Simulation summary

At the PBEsol+DMFT at 600 K with a fixed double counting, paramagnetic level, MAB phase AlMn₂B₂ (double counting: fixed, kelvin: 600) shows a DMFT spectral gap in the paramagnetic state of 0.0 eV, a mass enhancement m*/m from DFT+DMFT of 2.10, a γ_DMFT per f.u. of 34.5 mJ/(mol K²), a DMFT persistent local moment of 0.80 Bohr magnetons and an instantaneous local moment (DFT+DMFT) of 2.05 Bohr magnetons. In the lab, AlMn2B2 (Cmmm) shows a band gap of 0 eV (metallic, no gap).
According to PBEsol+DMFT at 600 K, paramagnetic, tetragonal Th₃Cr₂N₆ [I4/mmm] (double counting: following, bands: pbesol, kelvin: 600) has a DMFT spectral gap in the paramagnetic state of 0.0 eV, a largest long-lived local moment along one axis in paramagnetic DMFT of 1.88 Bohr magnetons and a largest equal-time local moment ⟨m_z²⟩^(1/2) from dynamical mean-field theory (DMFT) of 2.498 Bohr magnetons.
According to r2SCAN+DMFT at 600 K with a fixed double counting, paramagnetic, cubic TiHf₃C₄ [Pm-3m] has a DMFT spectral gap in the paramagnetic state of 0.0 eV, a mass enhancement m*/m from DFT+DMFT of 1.02, a γ_DMFT per f.u. of 2.2 mJ/(mol K²), a largest equal-time local moment ⟨m_z²⟩^(1/2) from dynamical mean-field theory (DMFT) of 1.46 Bohr magnetons and a largest long-lived local moment along one axis in paramagnetic DMFT of 0.00 Bohr magnetons.
According to r2SCAN+DMFT at 600 K with a fixed double counting, paramagnetic, hexagonal NiLaSb [P6₃/mmc] has a DMFT spectral gap in the paramagnetic state of 0.0 eV, a mass enhancement m*/m from DFT+DMFT of 1.12, a γ_DMFT per f.u. of 2.7 mJ/(mol K²), a largest equal-time local moment ⟨m_z²⟩^(1/2) from dynamical mean-field theory (DMFT) of 0.94 Bohr magnetons and a largest long-lived local moment along one axis in paramagnetic DMFT of 0.02 Bohr magnetons.
According to r2SCAN+DMFT at 600 K with J = 1 eV and a fixed double counting, paramagnetic, trigonal AlCo₂Fe₆ [P-3m1] (j: 1.0, double counting: fixed, bands: r2scan, kelvin: 600) has a DMFT spectral gap in the paramagnetic state of 0.0 eV, a largest long-lived local moment along one axis in paramagnetic DMFT of 2.48 Bohr magnetons and a largest equal-time local moment ⟨m_z²⟩^(1/2) from dynamical mean-field theory (DMFT) of 2.73 Bohr magnetons.
At the r2SCAN+DMFT at 600 K with a fixed double counting, paramagnetic level, rhombohedral Pd₁₁Ni₂Sr₅ [R-3m] (double counting: fixed, bands: r2scan, kelvin: 600) shows a DMFT spectral gap in the paramagnetic state of 0.0 eV.
At the PBEsol+DMFT at 600 K, paramagnetic level, ZnCo3N4 [P-43m] (double counting: following, bands: pbesol, kelvin: 600) shows a DMFT spectral gap in the paramagnetic state of 0.0 eV, a mass enhancement m*/m from DFT+DMFT of 1.50, a γ_DMFT per f.u. of 32.4 mJ/(mol K²), a largest long-lived local moment along one axis in paramagnetic DMFT of 0.50 Bohr magnetons and a largest equal-time local moment ⟨m_z²⟩^(1/2) from dynamical mean-field theory (DMFT) of 1.73 Bohr magnetons.
At the PBEsol+DMFT at 600 K with a fixed double counting, paramagnetic level, cubic Ti₃HfC₄ [Pm-3m] shows a DMFT spectral gap in the paramagnetic state of 0.0 eV, a mass enhancement m*/m from DFT+DMFT of 1.00, a γ_DMFT per f.u. of 2.7 mJ/(mol K²), a largest equal-time local moment ⟨m_z²⟩^(1/2) from dynamical mean-field theory (DMFT) of 1.48 Bohr magnetons and a largest long-lived local moment along one axis in paramagnetic DMFT of 0.10 Bohr magnetons.
According to r2SCAN+DMFT at 600 K with a fixed double counting, paramagnetic, monoclinic TiCuSe₂ [Cm] (double counting: fixed, bands: r2scan, kelvin: 600) has a DMFT spectral gap in the paramagnetic state of 0.0 eV, a largest long-lived local moment along one axis in paramagnetic DMFT of 0.48 Bohr magnetons and a largest equal-time local moment ⟨m_z²⟩^(1/2) from dynamical mean-field theory (DMFT) of 1.57 Bohr magnetons.
At the PBEsol+DMFT at 600 K with a fixed double counting, paramagnetic level, Ti3VMn2C [Fd-3m] (double counting: fixed, bands: pbesol, kelvin: 600) shows a DMFT spectral gap in the paramagnetic state of 0.0 eV, a mass enhancement m*/m from DFT+DMFT of 1.30, a γ_DMFT per f.u. of 21.3 mJ/(mol K²), a largest long-lived local moment along one axis in paramagnetic DMFT of 0.45 Bohr magnetons and a largest equal-time local moment ⟨m_z²⟩^(1/2) from dynamical mean-field theory (DMFT) of 2.07 Bohr magnetons.
At the r2SCAN+DMFT at 600 K with a fixed double counting, paramagnetic level, tetragonal Pt₄Fe₅ [I4/mmm] shows a DMFT spectral gap in the paramagnetic state of 0.0 eV, a largest equal-time local moment ⟨m_z²⟩^(1/2) from dynamical mean-field theory (DMFT) of 2.64 Bohr magnetons and a largest long-lived local moment along one axis in paramagnetic DMFT of 2.25 Bohr magnetons.
At the PBEsol+DMFT at 600 K with a fixed double counting, paramagnetic level, CoBe4Ga [F-43m] (double counting: fixed, bands: pbesol, kelvin: 600) shows a DMFT spectral gap in the paramagnetic state of 0.0 eV, a largest long-lived local moment along one axis in paramagnetic DMFT of 0.03 Bohr magnetons and a largest equal-time local moment ⟨m_z²⟩^(1/2) from dynamical mean-field theory (DMFT) of 1.31 Bohr magnetons.
According to PBEsol+DMFT at 600 K, paramagnetic, rhombohedral VTiN₂ [R-3m] (double counting: following, kelvin: 600) has a DMFT spectral gap in the paramagnetic state of 0.0 eV.
According to r2SCAN+DMFT at 600 K with a fixed double counting, paramagnetic, D03 W₃Ta has a DMFT spectral gap in the paramagnetic state of 0.0 eV, a mass enhancement m*/m from DFT+DMFT of 1.05, an instantaneous local moment (DFT+DMFT) of 1.696 Bohr magnetons and a DMFT persistent local moment of 0.04 Bohr magnetons.
At the PBEsol+DMFT at 600 K with a fixed double counting, paramagnetic level, orthorhombic Sn₂NiLa₃ [Pnma] shows a DMFT spectral gap in the paramagnetic state of 0.0 eV, a mass enhancement m*/m from DFT+DMFT of 1.05, a γ_DMFT per f.u. of 18.4 mJ/(mol K²), a largest equal-time local moment ⟨m_z²⟩^(1/2) from dynamical mean-field theory (DMFT) of 1.01 Bohr magnetons and a largest long-lived local moment along one axis in paramagnetic DMFT of 0.06 Bohr magnetons.
According to PBEsol+DMFT at 600 K with a fixed double counting, paramagnetic, monoclinic GaV₈C₄ [C2/m] has a DMFT spectral gap in the paramagnetic state of 0.0 eV, a mass enhancement m*/m from DFT+DMFT of 1.24, a γ_DMFT per f.u. of 29.9 mJ/(mol K²), a largest equal-time local moment ⟨m_z²⟩^(1/2) from dynamical mean-field theory (DMFT) of 1.81 Bohr magnetons and a largest long-lived local moment along one axis in paramagnetic DMFT of 0.18 Bohr magnetons.
At the r2SCAN+DMFT at 600 K with a fixed double counting, paramagnetic level, ScMnAu4 [P4/mmm] (double counting: fixed, bands: r2scan, kelvin: 600) shows a DMFT spectral gap in the paramagnetic state of 0.0 eV, a largest long-lived local moment along one axis in paramagnetic DMFT of 3.81 Bohr magnetons and a largest equal-time local moment ⟨m_z²⟩^(1/2) from dynamical mean-field theory (DMFT) of 3.92 Bohr magnetons.
According to r2SCAN+DMFT at 600 K with a fixed double counting, paramagnetic, monoclinic Ti₅Te₆ [C2/c] (double counting: fixed, bands: r2scan, kelvin: 600) has a DMFT spectral gap in the paramagnetic state of 0.0 eV, a largest long-lived local moment along one axis in paramagnetic DMFT of 0.79 Bohr magnetons and a largest equal-time local moment ⟨m_z²⟩^(1/2) from dynamical mean-field theory (DMFT) of 1.74 Bohr magnetons.
According to r2SCAN+DMFT at 600 K with a fixed double counting, paramagnetic, rhombohedral MnTi₁₅C₁₀ [R3m] (double counting: fixed, bands: r2scan, kelvin: 600) has a DMFT spectral gap in the paramagnetic state of 0.0 eV, a mass enhancement m*/m from DFT+DMFT of 1.40, a DMFT persistent local moment of 1.12 Bohr magnetons and an instantaneous local moment (DFT+DMFT) of 2.35 Bohr magnetons.
According to PBEsol+DMFT at 600 K with a fixed double counting, paramagnetic, tetragonal Fe₅W₈Ti₂ [P4₂/mnm] (double counting: fixed, bands: pbesol, kelvin: 600) has a DMFT spectral gap in the paramagnetic state of 0.0 eV, a mass enhancement m*/m from DFT+DMFT of 1.77, a γ_DMFT per f.u. of 88.6 mJ/(mol K²), a largest long-lived local moment along one axis in paramagnetic DMFT of 0.96 Bohr magnetons and a largest equal-time local moment ⟨m_z²⟩^(1/2) from dynamical mean-field theory (DMFT) of 2.01 Bohr magnetons.
At the PBEsol+DMFT at 600 K with a fixed double counting, paramagnetic level, tetragonal MnMgGe [P4/nmm] shows a DMFT spectral gap in the paramagnetic state of 0.0 eV, a largest equal-time local moment ⟨m_z²⟩^(1/2) from dynamical mean-field theory (DMFT) of 3.28 Bohr magnetons and a largest long-lived local moment along one axis in paramagnetic DMFT of 3.00 Bohr magnetons.
At the r2SCAN+DMFT at 600 K with a fixed double counting, paramagnetic level, hexagonal Ni₁₇La₂ [P6/mmm] (double counting: fixed, bands: r2scan, kelvin: 600) shows a DMFT spectral gap in the paramagnetic state of 0.0 eV and a largest long-lived local moment along one axis in paramagnetic DMFT of 0.40 Bohr magnetons.
According to PBEsol+DMFT at 600 K with a fixed double counting, paramagnetic, tetragonal ZnPd₄Co₄ [I4/mmm] (double counting: fixed, bands: pbesol, kelvin: 600) has a DMFT spectral gap in the paramagnetic state of 0.0 eV, a mass enhancement m*/m from DFT+DMFT of 3.46, a γ_DMFT per f.u. of 174.6 mJ/(mol K²), a largest long-lived local moment along one axis in paramagnetic DMFT of 1.34 Bohr magnetons and a largest equal-time local moment ⟨m_z²⟩^(1/2) from dynamical mean-field theory (DMFT) of 1.80 Bohr magnetons.
According to r2SCAN+DMFT at 600 K with a fixed double counting, paramagnetic, tetragonal FeGdSi [P4/nmm] has a DMFT spectral gap in the paramagnetic state of 0.0 eV, a largest equal-time local moment ⟨m_z²⟩^(1/2) from dynamical mean-field theory (DMFT) of 2.00 Bohr magnetons and a largest long-lived local moment along one axis in paramagnetic DMFT of 1.03 Bohr magnetons.
At the PBEsol+DMFT at 600 K with a fixed double counting, paramagnetic level, tetragonal Al₅FeVNb [I4mm] (double counting: fixed, bands: pbesol, kelvin: 600) shows a DMFT spectral gap in the paramagnetic state of 0.0 eV, a largest long-lived local moment along one axis in paramagnetic DMFT of 1.81 Bohr magnetons and a largest equal-time local moment ⟨m_z²⟩^(1/2) from dynamical mean-field theory (DMFT) of 2.26 Bohr magnetons.
At the r2SCAN+DMFT at 600 K with a fixed double counting, paramagnetic level, CrSn [R3] (double counting: fixed, bands: r2scan, kelvin: 600) shows a DMFT spectral gap in the paramagnetic state of 0.0 eV, a DMFT persistent local moment of 4.00 Bohr magnetons and an instantaneous local moment (DFT+DMFT) of 4.15 Bohr magnetons.
According to PBEsol+DMFT at 600 K with a fixed double counting, paramagnetic, tetragonal Mn₅Cr₂Ti₁₀C₂ [I4/mmm] (double counting: fixed, bands: pbesol, kelvin: 600) has a DMFT spectral gap in the paramagnetic state of 0.0 eV, a mass enhancement m*/m from DFT+DMFT of 1.74, a γ_DMFT per f.u. of 103.2 mJ/(mol K²), a largest long-lived local moment along one axis in paramagnetic DMFT of 1.19 Bohr magnetons and a largest equal-time local moment ⟨m_z²⟩^(1/2) from dynamical mean-field theory (DMFT) of 2.35 Bohr magnetons.
According to r2SCAN+DMFT at 600 K with U = 4.2 eV, paramagnetic, cubic TcMoBa₂O₆ [Fm-3m] (u: 4.2, double counting: following, bands: r2scan, kelvin: 600) has a DMFT spectral gap in the paramagnetic state of 0.0 eV, a largest long-lived local moment along one axis in paramagnetic DMFT of 1.67 Bohr magnetons and a largest equal-time local moment ⟨m_z²⟩^(1/2) from dynamical mean-field theory (DMFT) of 2.29 Bohr magnetons.
According to r2SCAN+DMFT at 600 K with a fixed double counting, paramagnetic, Fe3Al2Ge [P63/mmc] (double counting: fixed, kelvin: 600) has a DMFT spectral gap in the paramagnetic state of 0.0 eV.
According to r2SCAN+DMFT at 600 K with a fixed double counting, paramagnetic, B2 TiOs [Pm-3m] has a DMFT spectral gap in the paramagnetic state of 0.0 eV, a mass enhancement m*/m from DFT+DMFT of 1.10, a γ_DMFT per f.u. of 0.8 mJ/(mol K²), a largest equal-time local moment ⟨m_z²⟩^(1/2) from dynamical mean-field theory (DMFT) of 1.53 Bohr magnetons and a largest long-lived local moment along one axis in paramagnetic DMFT of 0.00 Bohr magnetons. When it is measured, the band gap is 0 eV (B2, a metal, no gap).
According to r2SCAN+DMFT at 600 K with a fixed double counting, paramagnetic, trigonal PdNi₂Co₁₅ [P-31m] has a DMFT spectral gap in the paramagnetic state of 0.0 eV, a largest equal-time local moment ⟨m_z²⟩^(1/2) from dynamical mean-field theory (DMFT) of 1.65 Bohr magnetons and a largest long-lived local moment along one axis in paramagnetic DMFT of 1.00 Bohr magnetons.
According to r2SCAN+DMFT at 600 K with a fixed double counting, paramagnetic, hexagonal Mn₁₁Nb₂Hf₆ [P-6m2] has a DMFT spectral gap in the paramagnetic state of 0.0 eV, a largest equal-time local moment ⟨m_z²⟩^(1/2) from dynamical mean-field theory (DMFT) of 2.31 Bohr magnetons and a largest long-lived local moment along one axis in paramagnetic DMFT of 1.00 Bohr magnetons.